Computed values

Compound, Symmetry, System, Functional, Result, observed
Pt4Sn4Sr3, I-43m, -, r2SCAN meta-GGA, D(EF) with spin-orbit interaction 0.54 per eV per atom, -
Ga5Mn2, P4/mbm, +3.6% (110) biaxial strain, DFT (PBEsol), mean density of states in a window of roughly ±0.4 eV centred on EF 0.482 states/eV per atom; spin polarisation of the electronic states near the Fermi level -13.05 %; maximum local spin moment 2.403 μ_B; direction-averaged in-plane stress σip (positive for tension) 7.768 GPa, "unstrained Ga5Mn2 (P4/mbm): ordered moment = 1.777 μB (for Mn, neutron diffraction)"